Computed values

PBE linear response, Monte Carlo gives VFe$_{2}$ in I4/mmm (transition: Curie) a Curie temperature by linear response of 1265 K.
DFT (r2SCAN) predicts that ordered Ba$_{0.5}$Sr$_{0.5}$PaIr$_{2}$ in P2$_{1}$/m has a density of 12.25 g/cm³, an energy above competing phases of 44 meV/atom, a cohesive energy of 6.29 eV/atom and a states at Fermi level of 0.78 per eV per atom.
derived from G0W0 from HSE06 gives K2COS2·2H2O in P1 a widening of HSE06's gap by G0W0 of 1.95 eV.
DFT (r2SCAN) predicts that CaLaAg2 in Fm-3m has a volume of 26.3 Å³/atom.
PBE0@PBE predicts that matlockite (PbFCl) has a calculated band gap of 5.24 eV. In the lab, PbFCl (P4/nmm) shows an optical gap of 4.59 eV (single crystal, transmission edge).
r2SCAN+rVV10 gives HgTaS$_{2}$ in Pbcm a volume of 21.5 Å³/atom.
DFT (PBE) gives SnSiO3 in Pm-3m a density of 6.33 g/cm³, an energy above competing phases of 487 meV/atom and a cohesive energy of 5.11 eV/atom.
hybrid DFT (HSE06) gives Li$_{2}$Th$_{5}$As$_{2}$O$_{8}$ in I4/mmm a calculated least direct gap of 1.60 eV.
DFT (r2SCAN) gives KYS$_{2}$ in R$\bar{3}$m a density of 3.08 g/cm³, an energy above competing phases of -210 meV/atom and a cohesive energy of 4.91 eV/atom.
DFT (r2SCAN) predicts that Pd$_{3}$Be in Pnma has a volume of 13.2 Å³/atom.
PBE0@PBE gives the (001) surface of tetragonal lead(II) tungstate (film thickness 9.0 Å) a calculated smallest direct gap of 5.259 eV. Measurements on bulk PbWO4 (I41/a) find a band gap of 4.7 eV (thermoluminescence and photocurrent).
DFT (PBE) predicts that Cs$_{2}$CaSn$_{4}$ in Cmcm has a net magnetic moment of 0.00 μB/atom.
hybrid DFT (HSE06) gives CsTl2NbS4 in I-42m a calculated band gap of 3.17 eV.
r2SCAN+D3(BJ) predicts that Hf3NbS8 in P2/m (+3% uniaxial strain along [010]) has a calculated band gap of 0.00 eV.
optB86b-vdW gives ZnWO$_{2}$Cl$_{4}$ in I$\bar{4}$m2 a net magnetic moment of 0.00 μB/atom.
DFT (PBE) predicts that rock-salt ScS in Fm-3m (+1.5% biaxial strain in the (110) plane) has a volume of 18.0 Å³/atom. In experiments on unstrained ScS (Fm-3m), the volume is 17.23 Å³/atom (diffraction).
DFT (r2SCAN) predicts that PdSeS in Pca21 has a formation energy of -0.32 eV/atom.
DFT (r2SCAN) predicts that D022 vanadium trialuminide (-1.6% axial strain in the [110] direction) has a mean Fermi velocity of 2.272 10⁵ m/s, an energy relative to the unstrained cell of 3.776 meV/atom and a uniaxial stress, positive in tension of -5.362 GPa.
DFT (r2SCAN) predicts that TlLa2CuSe4 in Cmcm has a density of 6.19 g/cm³, an energy above competing phases of 8 meV/atom and a cohesive energy of 4.59 eV/atom.
DFT (r2SCAN) predicts that Cs$_{3}$Sn$_{2}$F$_{7}$ in Fmm2 has a net magnetic moment of 0.00 μB/atom.
DFT-LDA predicts that a sheet of SnPtS$_{2}$Se$_{2}$ in C2/m (1 layer thick) (remark: doubtful: it includes the strain energy of another functional's geometry) has a formation energy of -0.40 eV/atom.
HSE06+D3 predicts that orthorhombic RbLi2Bi in No. 59 has a calculated band gap of 0.98 eV.
PBE+D3(BJ) gives ordered W$_{0.5}$Mo$_{0.5}$SSe in Pm a mean spacing of the layers of 6.223 Å.
PBE+D3(BJ) gives a sheet of tantalum(IV) selenide in P6$_{3}$/mmc (3 layers thick) a cleavage energy of 0.58 J/m2.